DFT results

crystal & symmetry & case & method & remark & result & lab value \\
\hline
MnO6PbSr2 & P21/c, no. 14 & - & r²SCAN+U & - & energy above the hull (EAH) 50 meV atom⁻¹; ρ 6.90 g/cm3; formation energy with SOC -2.211 eV per atom & - \\
ordered SrMg0.8Zn0.2 & P4/mmm, no. 123 & - & r2SCAN & - & small-sphere absorption in water over the 400–700 nm range 36 μm²/μm³; small-sphere absorption in water over the 700–1350 nm range 9.4 μm²/μm³ & - \\
Cd6HgSe3Te4 & R3m, no. 160 & - & r2SCAN & - & effective mass of electrons 0.06 mₑ & - \\
C16H14Cu2I2S2 & P-1, no. 2 & - & r²SCAN+rVV10 & - & calculated smallest valence-to-conduction band separation at the same k-point 2.65 eV; calculated SOC-corrected band gap 2.57 eV & - \\
Cl6SrZn2 & C2/c, no. 15 & - & HSE06 & - & calculated Eg 5.61 eV & - \\
CGe6 & C2/m, no. 12 & Sb substitutional on Ge (site 5 of 6), 1 in every 24 substituted & HSE06 & - & DOS near EF (about ±0.4 eV) 0.080 states/eV per atom & - \\
Ir27Ni18PaTh8 & P6/mmm, no. 191 & - & r2SCAN & - & ρ 15.90 g/cm3; decomposition energy (negative if stable) 43 meV atom⁻¹; cohesive energy per atom 6.64 eV per atom; density of states at the Fermi energy 0.66 per eV per atom & - \\
holmium(III) selenide & Fddd, no. 70 & - & r²SCAN and r²SCAN+rVV10 & - & ion-clamped dielectric constant 6.50; ε0 − ε∞ 8.99; real part of the refractive index 2.55; refractive index anisotropy (Δn) 0.049; sub-bandgap reflectance 0.190; electronic polarizability αe 21.5 Å³ per formula unit & - \\
ScAg3GaBi3 & P63/mmc & - & r²SCAN+rVV10 & - & total magnetic moment per atom 0.00 μB/atom & - \\
CaCuHoSSe2 & Cmcm, no. 63 & - & r2SCAN & - & Cu–S nearest-neighbor distance 2.37 Å; Cu–Se nearest-neighbor distance 2.44 Å; Ho–S nearest-neighbor distance 2.76 Å; Ca–S nearest-neighbor distance 2.89 Å & - \\
BiS6Y3 & P21/m, no. 11 & - & r2SCAN & - & Y–S nearest-neighbor distance 2.67 Å; Bi–S nearest-neighbor distance 2.77 Å & - \\
hafnon (hafnium silicate) & - & (001) in-plane biaxial strain of -3% & PBEsol & without LO-TO splitting & highest Γ-point phonon frequency 1055 cm⁻¹ & unstrained HfSiO4 (I41/amd): highest zone-centre phonon = 1022 cm⁻¹ (powder, Raman spectroscopy) \\